DFT results

We ran r2SCAN on LaVO4 (P6_222) and found that its density is 3.93 g/cm³ and its cohesive energy is 6.55 eV/atom.
We ran HSE06@PBE on MgCd2Se3 (I-4m2) and found that its computed band gap is 2.02 eV.
When CuAu-ordered GaAlN2 (P-4m2) (-0.5% biaxial strain in the (001) plane) is calculated with PBEsol, the volume is 10.9 Å³/atom.
We ran r2SCAN on NbCoB (Pnma) and found that its largest atomic moment is 0.32 μB, its magnetisation is 0.13 T, its size of the spin polarisation at Fermi level is 12 % and its lead of parallel spins over the best other order is 1 meV per magnetic atom.
When Li2YScO4 (I-4m2) is calculated with r2SCAN, the volume is 11.5 Å³/atom.
We ran HSE06 on BaPbO2 (Cc) and found that its computed least direct gap is 2.89 eV.
We ran r2SCAN on Th2As2O (P21/c) and found that its computed band gap is 0.64 eV.
We ran PBE on SnWO5 (Pm) (+0.8% biaxial strain in the (001) plane) (remark: doubtful) and found that its mean electron effective mass is 0.58 m_e.
We ran r2SCAN on the (0001) hexagonal MoSi2 surface (11.0 Å film) (remark: doubtful: it includes the strain energy of another functional's geometry) and found that its surface energy is 2.13 J/m2.
When KAlPH (P3m1) is calculated with r2SCAN+rVV10, the formation energy is -0.62 eV/atom.
We ran r2SCAN on Y2Cu2O5 (I4_1/amd) and found that its density is 5.29 g/cm³, its energy above competing phases is 265 meV/atom and its cohesive energy is 5.58 eV/atom.
We ran r2SCAN on wurtz-stannite Cu2MgSiSe4 and found that its mean electron effective mass is 0.19 m_e.
We ran PBEsol on Pd5CaSe (P4/mmm) and found that its lowest optical phonon at the zone centre (negative if imaginary) is 87.89 cm⁻¹.
When Mg5Cd2O7 (C2/m) is calculated with PBEsol, the mean electron effective mass is 0.27 m_e.
We ran PBEsol on ordered In0.5Al0.5N (R-3m) and found that its lattice constant a is 3.076 Å, its lattice constant c is 15.28 Å, its density is 6.759 g/cm³ and its mean distance to the nearest neighbour is 2.139 Å.
We ran PBEsol on a neutral Sc vacancy in ScAlN2 (Pmn21) (32-atom cell) and found that its net spin moment of the cell is 2.953 μB and its largest spin moment on one atom is 0.480 μB.
We ran r2SCAN+rVV10 on YCBr (C2/m) and found that its barrier to sliding is 0.96 meV/Å².
We ran PBE on NaOCN (Pnma) and found that its density is 1.85 g/cm³, its energy above competing phases is 18 meV/atom and its cohesive energy is 5.28 eV/atom.
When Si: silicon with 2 Pt and 2 H added, structure 61c3f9 is calculated with PBEsol, the energy from the start is 0.18 eV.
When Ti3O3N2 (Cmcm) is calculated with r2SCAN, the net magnetic moment is 0.00 μB/atom.
We ran HSE06@PBE on ordered Sn0.5Si0.5O2 (I4_1/amd) and found that its computed smallest direct gap is 3.737 eV.
When Rb (Im-3m) is calculated with optB88-vdW, the volume is 71.3 Å³/atom. In experiments on Rb (Im-3m), the volume is 88.23 Å³/atom (77 K, diffraction).
When BaMoO3(SeO3) (P3m1) is calculated with r2SCAN+U, the density is 4.76 g/cm³ and the energy above competing phases is 33 meV/atom.
When alpha-Ti (P6_3/mmc) (+3% biaxial strain in the (0001) plane, other dimensions held) is calculated with PW91, the resistivity times mean free path, ρλ (in the basal plane) is 12.12 10⁻¹⁶ Ω m², the resistivity times mean free path, ρλ (along c) is 11.30 10⁻¹⁶ Ω m², the energy relative to the unstrained cell is 20.72 meV/atom and the mean in-plane stress, positive in tension is 6.818 GPa.
We ran r2SCAN on RuO2 (P4_2/mnm) (-1.5% biaxial strain in the (001) plane) and found that its computed band gap is 0.00 eV. Measurements on unstrained RuO2 (P42/mnm) find a band gap of 0 eV (a metal, no gap).
When cubic K2PdBr6 is calculated with r2SCAN, the volume is 30.6 Å³/atom.
When NiAs-type ScTe is calculated with r2SCAN, the bulk modulus is 67 GPa.
We ran r2SCAN+U on Fe7O9F3 (P1) and found that its volume is 10.8 Å³/atom.
When MoPdSi2 (P4/mmm) is calculated with r2SCAN+SOC, the bulk modulus is 188 GPa.
We ran HSE06+D3 on HfSnSe2S (Pnma) and found that its formation energy is -1.20 eV/atom.
We ran vdW-DF3-opt2 on AgAuIr2O4 (R-3m) and found that its net magnetic moment is 0.00 μB/atom.
We ran r2SCAN on elpasolite Cs2AgSbCl6 and found that its bulk modulus is 29 GPa.